Computed values

We ran r2SCAN on RbLiS (#129) and found that its formation energy is -1.39 eV per atom.

We ran vdW-DF-cx on η-TiNi3 (#194) and found that its formation energy is -0.52 eV per atom. When it is measured, the formation enthalpy is -140.16 kJ/mol (298 K).

We ran r2SCAN+U on Ta3V5O20 (#1) and found that its formation energy is -2.65 eV per atom.

We ran r2SCAN on Cu2CdPbS2Se2 (#42) and found that its formation energy is -0.41 eV per atom.

We ran r2SCAN+U on molybdic oxide (#197) and found that its formation energy is -1.90 eV per atom. Measurements on MoO3 (Pnma) find a formation enthalpy of -745.3 kJ/mol, or -1.931 eV/atom (298 K, Kubaschewski thermochemical tables).

When kesterite CZGSe is calculated with vdW-DF2, the formation energy is -0.39 eV per atom.

When C9H5NO3 (#60) is calculated with r2SCAN+rVV10, the formation energy is -0.17 eV per atom.

When sodium octaborate (#14) is calculated with r2SCAN, the formation energy is -2.56 eV per atom. In the lab, Na2B8O13 (P21/c) shows a formation enthalpy of -1413.2 kcal/mol, or -2.6645 eV/atom (298 K).

When CsGaSCl2 (#62) is calculated with HSE06, the formation energy is -1.52 eV per atom.

We ran r2SCAN on Sc6Ge2AsS3 (#12) and found that its formation energy is -1.65 eV per atom.

We ran r2SCAN on CsYSc4Zr2N8 (#166) and found that its formation energy is -1.84 eV per atom.

When USi2 (I41/amd) is calculated with r2SCAN, the formation energy is -0.42 eV per atom. In experiments on it, the formation enthalpy is -131 kJ/mol, or -0.451 eV/atom (direct-reaction calorimetry).